According to lab measurements, Cs2TiF6 (hexagonal, P-3m1, 9 atoms per cell, X-ray diffraction) has a volume of the unit cell of 162.5 Å³.
According to lab measurements, VNi2Sn (Fm-3m, Z = 4, diffraction) has a volume of the unit cell of 219.8 Å³.
According to lab measurements, Ag2Te (α, fcc, Fm-3m, 12 atoms per cell, high-temperature phase, 423-1075 K) has a volume of the unit cell of 283.6 Å³.
In the laboratory, SrZrO3 (tetragonal, I4/mcm, Z = 4, high-temperature form, above 900 C) shows a volume of the unit cell of 283.9 Å³.
According to lab measurements, Rb2NaZn2H5C4O14 (P21/c, 56 atoms per cell, diffraction) has a volume of the unit cell of 626.5 Å³.
According to lab measurements, UNI (P4/nmm, Z = 2) has a volume of the unit cell of 146.5 Å³.
According to lab measurements, CrP3O9 (Cc, Z = 12, 293 K, diffraction) has a volume of the unit cell of 1850 Å³.
According to lab measurements, C5Cl4 (P21/c, 72 atoms per cell, 100 K, diffraction) has a volume of the unit cell of 1258 Å³.
According to lab measurements, CsCr5S8 (C2/m, 28 atoms per cell, diffraction) has a volume of the unit cell of 524.3 Å³.
In the laboratory, TbMnO3 (orthorhombic distorted perovskite, Pnma, Z = 4, 300 K, Pbnm setting, diffraction) shows a volume of the unit cell of 228.8 Å³.
According to lab measurements, Pt3Hf (DO24, P63/mmc, Z = 4) has a volume of the unit cell of 253.3 Å³.
In the laboratory, VBe12 (I4/mmm, 26 atoms per cell) shows a volume of the unit cell of 223.1 Å³.